Compound	Symmetry	System	observed	Method	Remark	Result
Tl6Co2Mg3Rb	#191	double counting: fixed, kelvin: 600	-	PBEsol+DMFT at 600 K with a fixed double counting, paramagnetic	-	DMFT-calculated electronic gap of the paramagnet 0.0 eV; m*/m_band (DMFT) 1.6; electronic specific heat coefficient γ per formula unit from dynamical mean-field theory 36.5 mJ/(mol K²); maximum persistent local moment μ_loc (one Cartesian component, paramagnetic DMFT) 0.6 μB; largest unscreened (instantaneous) local moment along one axis within DMFT 1.47 μB
β-TaNO	#14	(001) surface, film thickness 5.1 Å	-	LDA	-	surface electron affinity 5.30 eV
cobalt distannide (CoSn2)	#140	-	-	r2SCAN	-	site magnetic moment (max.) 0.59 μB; saturation magnetization 0.00 T; absolute value of the spin polarization at E_F 0.0 %; ferromagnetic stabilization energy relative to the lowest competing magnetic order -18 meV per magnetic atom
Al2Ru3Ce	#164	-	-	r2SCAN	-	density ρ 8.90 g/cm^3; decomposition energy (negative if stable) 53 meV atom⁻¹; cohesive energy (E_coh) 5.56 eV per atom; DOS at the Fermi level 0.53 per eV per atom
zinc-blende aluminum phosphide	#216	-	band gap 2.45 eV (300 K, indirect)	PBE	-	computed VBM–CBM gap 1.61 eV
BaSi3	#139	-	-	r2SCAN	-	volume per atom 22.3 Å^3/atom
Sn2Pd3Na	#183	-	-	r2SCAN	-	plasma energy ħω_p (r2SCAN) 4.54 eV; electrical resistivity of a square nanowire 8 nm wide at 300 K (r2SCAN) 25.5 μΩ-cm; phonon-limited resistivity at 77 K from the Ziman formula (r2SCAN) 6.86 μΩ-cm; phonon-limited temperature coefficient of resistivity α (r2SCAN, 300 K) 0.35 % per K; τ_Drude (300 K, r2SCAN) 7.1 fs; ratio of the resistivity along the least conductive direction to that along the most conductive 4.23
Li3Ta3Pd2Pt4	Cm	-	-	r2SCAN	-	density ρ 14.21 g/cm^3; cohesive energy (E_coh) 5.48 eV per atom; DOS at the Fermi level 0.49 per eV per atom
antiperovskite InNd3N	#221	-	-	PBE	-	E_form -0.85 eV per atom
W3Ta	#221	-	-	PBEsol	without LO-TO splitting	highest optical phonon frequency at Γ 197 cm-1
MoTc4N3	P-6m2	-	-	PBEsol	-	E_form -0.27 eV per atom
Fe3Ta	#123	-	-	r2SCAN	-	total magnetic moment per atom 1.24 μB per atom
WTh3N6	#1	-	-	r2SCAN	-	total magnetic moment per atom 0.00 μB per atom
HoOI	#129	-	-	r2SCAN+D4	-	static dielectric constant ε_0 11.8
Hg(SeCN)2	P21/c	-	-	HSE06	-	computed smallest direct band-gap energy E_g,dir 3.32 eV
orthorhombic platinum monogermanide	-	biaxially strained by -3.6% in the (001) plane, cell otherwise fixed	unstrained PtGe (Pnma): band gap 0 eV (a metal, no gap)	PBEsol	-	computed VBM–CBM gap 0.00 eV
zirconium nitride iodide (ZrNI)	#15	-	-	r2SCAN+D4	-	lowest zone-centre optical mode frequency 28 cm-1; frequency of the highest optical mode at the Γ point (LO–TO splitting included) 652 cm-1
InBSbP	P3m1	-	-	r2SCAN+D3(BJ)	-	mean density of states in a window of roughly ±0.2 eV centred on E_F 0.297 states/eV per atom; average v_F 7.706 10⁵ m/s
NaLi2Sn2	I4/mmm	-	-	r2SCAN	-	density ρ 4.25 g/cm^3; decomposition energy (negative if stable) 51 meV atom⁻¹; cohesive energy (E_coh) 2.45 eV per atom; DOS at the Fermi level 0.28 per eV per atom
Ru5Sc8Si3	#221	-	-	r2SCAN	-	density ρ 5.89 g/cm^3; cohesive energy (E_coh) 5.49 eV per atom; DOS at the Fermi level 0.49 per eV per atom
monazite-type neodymium vanadate	-	-	-	r2SCAN	-	E_form -3.22 eV per atom
W8B2C7	R-3m	-	-	r2SCAN	-	density ρ 15.05 g/cm^3; decomposition energy (negative if stable) 23 meV atom⁻¹; cohesive energy (E_coh) 7.80 eV per atom; DOS at the Fermi level 0.13 per eV per atom
Al2Ga3P4As	#8	neutral hydrogen in an interstitial position, cell size N_atoms = 30	-	PBEsol	-	maximum host-atom displacement 0.932 angstrom
Ti2LiSi2	#127	-	-	r2SCAN	-	volume per atom 15.0 Å^3/atom